First-principles data

CsNa$_2$I$_3$ (space group Immm) was studied in HSE06, where its calculated energy gap equals 4.60 eV.
SrGe2O5 (space group Cmce) was studied in HSE06, where its calculated energy gap equals 4.16 eV.
rhombohedral BaTiO$_3$ (+2.4% biaxial strain in the (0001) plane) was studied in LDA, where its calculated energy gap equals 2.53 eV. Experimentally, unstrained BaTiO3 (P4mm) has a band gap of 3.2 eV.
Within OFR2, CaRuCuSi2 (space group I-4m2) is found to have a calculated energy gap of 0.00 eV.
MgAs2 (space group I4122) was studied in SCAN, where its calculated energy gap equals 1.15 eV.
BaNi2(AsO4)2 (space group R-3) was studied in r2SCAN+U, where its calculated energy gap equals 3.79 eV.
RbYMgBr$_6$ (space group P$\bar{3}$1c) was studied in HSE06, where its calculated energy gap equals 5.57 eV.
Within HSE06, wolframite-type NiMoO$_4$ (-1% biaxial strain in the (010) plane) (remark: not the ground state) is found to have a calculated energy gap of 3.10 eV. Measurements on unstrained NiMoO4 (P2/c) find a band gap of 1.7 eV (polycrystal, 295 K, optical reflectance edge).
AlGa (space group R$\bar{3}$m) (-1.5% biaxial strain in the (0001) plane) was studied in AM05, where its calculated energy gap equals 0.00 eV.
Ba$_2$YNpO$_6$ (space group C2/m) was studied in HSE06, where its calculated energy gap equals 3.09 eV.
Zr$_2$Ir$_3$Ga$_9$ (space group Cmcm) was studied in r2SCAN, where its calculated energy gap equals 0.00 eV.
K3Li2F6 (space group Fmmm) was studied in HSE06, where its calculated energy gap equals 0.00 eV.
Within HSE06, NiZn$_2$Si (space group I4/mmm) is found to have a calculated energy gap of 0.00 eV.
Within CAM-B3LYP, K$_3$Cu$_3$Th$_2$S$_7$ (space group Cmcm) (on the r2SCAN structure) is found to have a calculated energy gap of 5.15 eV. Experiment gives it an optical gap of 2.49 eV (at an unstated temperature, by optical spectroscopy).
Within r2SCAN+U+rVV10, FeP$_5$O$_{15}$ (space group P2$_1$/m) is found to have a calculated energy gap of 1.13 eV.
K$_2$AgAuS$_2$ (space group C2/m) was studied in r2SCANh, where its calculated energy gap equals 3.06 eV.
Ru$_3$Al$_2$Si (space group P2/m) was studied in HSE06, where its calculated energy gap equals 0.00 eV.
InBiV$_2$O$_8$ (space group I$\bar{4}$) (1 + 1 superlattice) was studied in LDA+U, where its calculated energy gap equals 1.55 eV.
Ba$_3$Sn$_5$ (space group Cmcm) was studied in SG4, where its calculated energy gap equals 0.00 eV.
VB (space group Pnma) was studied in HSE06, where its calculated energy gap equals 0.00 eV. In the lab, VB (Cmcm) shows a band gap of 0 eV (metallic, no gap).
Tl$_3$MnCl$_7$ (space group P4/mbm) was studied in r2SCAN+U+rVV10, where its calculated energy gap equals 0.67 eV.
Au$_3$Zn (space group P4/mmm) was studied in SOGGA11, where its calculated energy gap equals 0.00 eV.
Ca$_4$ZnO$_5$ (space group I4) (+3.6% shear strain between [001] and [110]) was studied in PBEsol+U, where its calculated energy gap equals 3.21 eV.
Ba$_{12}$GaSi$_3$S$_{20}$ (space group Pm) was studied in r2SCAN+rVV10, where its calculated energy gap equals 0.30 eV.
Mg$_4$ZnS$_4$Se (space group Cm) was studied in HSE06, where its calculated energy gap equals 3.33 eV.
gray As (space group R-3m) (+4.5% uniaxial strain along [11-20], other dimensions held) was studied in BLYP, where its calculated energy gap equals 0.00 eV. Measurements on unstrained As (amorphous) find a band gap of 1.18 eV (300 K).
Within HSE06, PaSbH2 (space group R-3m) is found to have a calculated energy gap of 0.55 eV.
delafossite AuAlO$_2$ (space group R$\bar{3}$m) was studied in HSE06, where its calculated energy gap equals 1.83 eV.
Within GW (G0W0 from r2SCAN), β-TeO$_2$ (space group Pbca) is found to have a calculated energy gap of 4.40 eV. In experiments on TeO2 (Pbca), the optical gap is 3.7 eV (optical absorption).
Within mBEEF, NaRhO2 (space group R3m) is found to have a calculated energy gap of 1.96 eV. In experiments on NaRhO2 (R-3m), the band gap is 1.8 eV (298 K, UV-vis diffuse reflectance).
Ba$_2$Bi$_2$O$_5$ (space group P2$_1$/c) (at 4.5 GPa) was studied in N12, where its calculated energy gap equals 1.88 eV.
Within r2SCAN-L, Co2Pt5Ni3 (space group C2/m) is found to have a calculated energy gap of 0.00 eV.